DFT results

Within r²SCAN, Pt3Pd2In (Fddd) (biaxially strained by -3% in the (001) plane, cell otherwise fixed) is found to have a theoretical electronic band gap of 0.0 eV.

Within PBE0, paraelectric SbSI (structure from r2SCAN with the rVV10 vdW correction) is found to have a theoretical electronic band gap of 2.9 eV. In experiments on it, the optical gap is 1.95 eV (paraelectric, 300 K, optical absorption edge).

Within HSE06, the (110) surface plane of MgYAuCu (F-43m) (film thickness 4.7 Å) is found to have a theoretical electronic band gap of 0.0 eV.

Within HSE06, Sr2FeWO6 (P-1) is found to have a theoretical electronic band gap of 2.0 eV.

Within rev-vdW-DF2, ScTe3 (Cmcm) is found to have a theoretical electronic band gap of 0.0 eV.

Cu5Cr2O2(PO4)4 (C2) was studied in HSE06, where its theoretical electronic band gap equals 2.9 eV.

Fe2B2O5 (P-1) was studied in PBE+U, where its theoretical electronic band gap equals 3.0 eV. In the lab, Fe2B2O5 (P-1) shows a band gap of 3.6 eV (absorption edge from diffuse reflectance).

Within HSE06, Ac2BiIrO8 (P-1) is found to have a theoretical electronic band gap of 2.2 eV.

InAlPSb (Cm) was studied in HSE06@PBE, where its theoretical electronic band gap equals 1.0 eV.

Na3TaSe4 (I-42m) was studied in HSE06, where its theoretical electronic band gap equals 3.1 eV.

AuCu3 (I4/mmm) was studied in BEEF-vdW, where its theoretical electronic band gap equals 0.0 eV. When AuCu3 (phase not stated) is measured, the band gap is 0 eV (metallic, no gap).

Within GGA-PBEsol, Hf2ZrS6 (Cm) (uniaxial strain ε = +2% along [100]) is found to have a theoretical electronic band gap of 0.7 eV.

Within r2SCAN+U, Cu2Co3O5 (P-3m1) is found to have a theoretical electronic band gap of 0.0 eV.

Within HSEsol, Na2GeN2 (I4/mmm) (-0.75% equibiaxial strain in (100)) is found to have a theoretical electronic band gap of 1.4 eV.

Ba2YSbO6 (Fm-3m) (using the Ba2ScSbO6 cell parameters) was studied in GGA-PBEsol, where its theoretical electronic band gap equals 4.8 eV.

Within HSE03, Hf4Mn2Ir4NiPtAl4 (I-42m) is found to have a theoretical electronic band gap of 0.0 eV.

α-SnS (Pnma) was studied in HSEsol, where its theoretical electronic band gap equals 1.1 eV. Experimentally, SnS (Pnma) has a band gap of 1.08 eV (orthorhombic, single crystal, 300 K, indirect, optical absorption).

RbLaVS4 (P-1) was studied in HSE06, where its theoretical electronic band gap equals 1.8 eV.

Within r2SCAN+rVV10, Ba6Rh2Ag (P-31m) is found to have a theoretical electronic band gap of 0.0 eV.

Within HSE06, BaCu2SiS4 (I222) is found to have a theoretical electronic band gap of 2.2 eV.

Within r²SCAN, AgNOF4 (I4/m) is found to have a theoretical electronic band gap of 2.2 eV.

Within HISS+SOC, AlRuPdIn (F-43m) is found to have a theoretical electronic band gap of 0.0 eV.

MgGaAlSeSTe2 (P1) (+1.5% equibiaxial strain in (010)) was studied in HISS, where its theoretical electronic band gap equals 3.0 eV.

BaCu2Se2 (P-3m1) was studied in evGW0@PBEsol, where its theoretical electronic band gap equals 1.2 eV. As measured, BaCu2Se2 (Pnma) has a band gap of 1.63 eV (diffuse reflectance).